Laboratory data

Experiments find that Tl2Ba2Ca2Cu3O10 (Tl2223, I4/mmm, 38 atoms per cell, oxygen content 10-δ) has a volume of the conventional unit cell of 531.8 Å³.
Experiment gives Ba2NiWO6 (Fm-3m, 40 atoms per cell, powder, diffraction) a volume of the conventional unit cell of 523.6 Å³.